Computed values

Compound, Space group, Case, Theory, Volume [Å³/atom], observed
AsAuCs, Cmce, -, r2SCAN meta-GGA, 33.5, -
hexagonal diamond Si, P6_3/mmc, -, modified Tersoff (force field), 20.0, Si (Fd-3m): volume = 20.02 Å³/atom (diffraction)
F8GePb, C2/m, -, r2SCAN meta-GGA, 13.8, -
Ca2EuO6W, R3, -, r2SCAN meta-GGA, 13.4, -
EuLiSb, P-6m2, -, r²SCAN+rVV10, 26.6, -
La2C2I, C2/c, -, r2SCAN meta-GGA, 24.2, -
BaFInO2, P4/mmm, -, r2SCAN meta-GGA, 15.3, -
AlCe2Ru2, Cmce, -, r2SCAN meta-GGA, 20.5, -
HgSTeZn, R3m, -, PET-OMat-S (machine-learned potential), 28.2, -
BaCrO4, P2_1/m, spin polarization neglected, DFT (PBE), 16.1, BaCrO4 (Pnma): volume = 15.38 Å³/atom (diffraction)
rock-salt CaO, -, -0.8% uniaxial strain parallel to [111], rev-vdW-DF2, 13.9, "unstrained CaO (Fm-3m): volume = 13.92 Å³/atom (300 K, diffraction)"
B7C5Li6, P-62m, -, DFT (PBE), 7.9, -
antiperovskite IK3O, -, external pressure of 4 GPa, DFT (PBEsol), 25.5, IK3O (Pm-3m) at ambient pressure: volume = 29.49 Å³/atom (diffraction)
Cl6Rb2W, I4/mmm, -, r²SCAN+rVV10, 27.0, "Cl6Rb2W (Fm-3m): volume = 27.42 Å³/atom (293 K, diffraction)"
hcp Y, -, -, PW91, 32.5, volume = 33.18 Å³/atom (diffraction)
TiMnPt, P4/nmm, -, r2SCAN meta-GGA, 15.3, -
LuNi3Zn2, P6/mmm, -, r2SCAN meta-GGA, 14.0, -
I2NbO, P-1, -, r²SCAN+rVV10, 27.1, -
PdY3, Pnma, -, r2SCAN meta-GGA, 28.2, -
CuFeO5P, C2/c, -, r²SCAN+U, 10.8, CuFeO5P (Pnma): volume = 10.77 Å³/atom (diffraction)
MgS2, Pnma, -, r2SCAN meta-GGA, 19.8, -
Mg5Cd, P-62m, -, PET-OMAD-S (machine-learned potential), 21.5, -
ScBC, P-6m2, -, r2SCAN meta-GGA, 8.9, -
AlCdCl4, P-1, -, r²SCAN+rVV10, 26.7, -